| formula | symmetry | system | functional | result | lab value |
|---|---|---|---|---|---|
| Au2Ga4SrY | Amm2 | - | r²SCAN | elastic constant C44 39.5 GPa; elastic constant C55 45.5 GPa; elastic constant C66 63.3 GPa | - |
| Ni4P4V3 | Pm | - | r²SCAN | μ0M 0.26 T; electron spin polarisation at εF 48 % | - |
| Pd2PtSc3 | P4/mmm | - | r²SCAN | DOS at the Fermi level (SOC included) 0.58 per eV per atom | - |
| potassium hexachloromolybdate(IV) | C2/m | - | r²SCAN+U+rVV10 | E_above_hull 8 meV/atom; mass density 2.75 g/cm^3 | - |
| Rb2PoBr6 | I4/m | - | r²SCAN+rVV10 | heat of formation -1.26 eV per atom | - |
| L12 Pd3Y | - | - | r²SCAN | electron-phonon resistivity at 300 K 6.8 μΩ cm | - |
| Ge2Pd7Sb | I4/mmm | - | r²SCAN | unscreened free-carrier plasma energy ħω_p 4.93 eV; lowest bare plasma energy over all polarisations 4.59 eV; ħω of the lowest plasmon 13.58 eV; −ε1/ε2 at 633 nm 0.14; total solar absorptance of an opaque surface 39 %; light transmittance τv of a 10 nm layer 25 % | - |
| CrGeMn2 | F-43m | - | r²SCAN | unscreened free-carrier plasma energy ħω_p 3.80 eV; ħω of the lowest plasmon 16.22 eV; total solar absorptance of an opaque surface 51 %; light transmittance τv of a 10 nm layer 33 %; mean imaginary part of the interband dielectric function from 800 to 2500 nm 22 | - |
| Ti5Fe4Sb4 | R3m | - | r²SCAN | DOS at the Fermi level (SOC included) 0.39 per eV per atom | - |
| beta-beryllium monoxide | - | (100) biaxial strain, ε = +2% | PET-MAD-S 1.6+D3(BJ) (machine-learned potential) | average volume per atom 7.2 Å³/atom | unstrained BeO (P42/mnm): volume = 6.97 Å³/atom (diffraction) |
| Al4Co2NiPd | R-3m | - | r²SCAN | N(EF) 0.21 per eV per atom | - |
| LiPd2Y6Zn3 | I4mm | - | BLYP | DOS within ~0.4 eV of EF 0.767 states/eV per atom | - |